First-principles data

* AlCm3S6 (space group Cmc21): HSE06 hybrid DFT calculated least direct gap 3.08 eV, calculated band gap with spin-orbit coupling 2.99 eV
* WSc6O12 (space group R-3): HSE06 hybrid DFT calculated least direct gap 4.83 eV, calculated band gap with spin-orbit coupling 4.62 eV
* SnHgCa2 (space group Fm-3m): r2SCAN meta-GGA calculated least direct gap 0.15 eV, calculated band gap with spin-orbit coupling 0.00 eV
* pyrochlore cadmium pyrotantalate: HSE06 hybrid DFT calculated least direct gap 4.09 eV
* RbNdP4O12 (rubidium neodymium tetraphosphate) (space group P21/c): HSE06 hybrid DFT (remark: 4f levels left out) calculated least direct gap 7.47 eV
* alpha-Zn2BaAs2: HSE06 hybrid DFT calculated least direct gap 0.72 eV
* Ag2CrO4 (silver chromate) (space group Pnma): HSE06 hybrid DFT calculated least direct gap 2.55 eV, calculated band gap with spin-orbit coupling 2.45 eV [observed: band gap = 1.75 eV (powder)]
* Ca3Ni3As4O16 (space group P21/c): HSE06 hybrid DFT calculated least direct gap 3.86 eV
* LuRbAs2S7 (space group C2): r2SCAN+rVV10 calculated least direct gap 1.89 eV
* Cr2Tl2GeSe6 (space group C2/m): HSE06 hybrid DFT calculated least direct gap 0.61 eV, calculated band gap with spin-orbit coupling 0.44 eV
* cubic dysprosium oxide, at the r²SCAN equilibrium geometry: an optimally tuned hybrid (remark: 4f levels left out) calculated least direct gap 6.37 eV [observed: band gap = 4.8 eV]
* CoYCsCl6 (space group C2): HSE06 hybrid DFT calculated least direct gap 4.68 eV
* Fe21Zn2Mg7O39N (space group Cm): HSE06 hybrid DFT calculated least direct gap 2.16 eV
* C9H8Br2O (space group P21/c): r2SCAN+rVV10 calculated least direct gap 4.22 eV
* AlAgSiO4 (space group P63): PBE0 calculated least direct gap 4.66 eV, calculated band gap with spin-orbit coupling 4.60 eV, density 4.02 g/cm³, energy above competing phases 15 meV/atom
* AsCl5 (arsenic pentachloride) (space group Pmmn): r2SCAN+rVV10 calculated least direct gap 1.58 eV